Crystal  Symmetry  System  Functional  Volume [Å3/atom]  experiment
ordered Cs$_{0.5}$Na$_{0.5}$N$_{2}$  I4$_{1}$/amd  -  r2SCAN  19.1  -
C$_{22}$H$_{18}$N$_{4}$O$_{6}$S$_{2}$  P2$_{1}$/c  -  rVV10  9.7  volume 9.99 Å³/atom (123 K, diffraction)
Ca$_{6}$MgCu$_{2}$  Immm  -  r2SCAN  31.2  -
W2SnSeS4Te  Cm  -  r²SCAN+rVV10  22.1  -
MoRu$_{4}$Al$_{3}$  P4/mmm  -  LDA  13.2  -
VIrPtZn  P4mm  -  r2SCAN  14.0  -
Sc$_{6}$PdC$_{4}$  Cmcm  -  r2SCAN  15.0  -
Nb6TeS  P-3  3 + 3 superlattice  PET-OMAD-S (machine-learned potential)  16.9  -
Sr3Pt5In6  Pmmn  -  r2SCAN  22.5  -
roquesite (copper indium sulfide)  -  -  PET-OMAD-S (machine-learned potential)  20.8  volume 21.22 Å³/atom (diffraction)
Y$_{4}$NiAl$_{3}$  P4/mmm  -  r2SCAN  22.4  -
Hf3Mn8In  P3m1  -  r2SCAN  15.9  -
LiTl2V3F12  R-3m  -  r²SCAN+U  15.2  -
Sr$_{2}$PtAlO$_{6}$  R$\bar{3}$m  -  r2SCAN  12.2  -
AlInO$_{3}$  P6$_{3}$/mmc  -  MACE-MPA-0 (machine-learned potential)  12.3  -
Sr$_{7}$Ag$_{7}$CuHg(AsO$_{4}$)$_{8}$  P1  -  r²SCANh  14.8  -
SrBaPCl  P3m1  -  PBEsol  35.1  -
BaAl3Si  I4mm  -  MS0  22.4  -
Pr$_{3}$Ni$_{4}$Ge$_{4}$  Immm  -  r2SCAN  18.8  -
Au2N2C2SO  Pm  -  r²SCAN+D3(BJ)  17.6  -
ordered AlP$_{0.25}$As$_{0.25}$Sb$_{0.5}$  Amm2  -  r2SCAN  25.4  -
TiNb$_{4}$Mo$_{5}$  P4/mmm  -  r2SCAN  16.5  -
PbPdPt$_{2}$O$_{6}$  Cmmm  -  GAM  13.2  -
NaCl-type magnesium telluride  -  -  LDA  24.9  MgTe (P63mc): volume 32.42 Å³/atom (diffraction)
ZrAu$_{9}$  C2/m  -  r2SCAN  17.9  -
HfCuSiP  P4/nmm  -  r2SCAN  14.9  -
KLiTl2O2  Cm  -  MACE-MPA-0 (machine-learned potential)  22.0  -
Tl2Cu5Cm3S8  Cm  -  r2SCAN  21.1  -
Li$_{7}$BiTe$_{2}$  Immm  -  r²SCAN+rVV10  21.2  -
Al$_{3}$PAs$_{2}$  P3m1  -  LDA  21.6  -
La3Rh2InGa2  Amm2  -  PET-OMAD-S (machine-learned potential)  23.3  -
Sr$_{2}$CoO$_{3}$  Immm  -  BEEF-vdW  15.0  -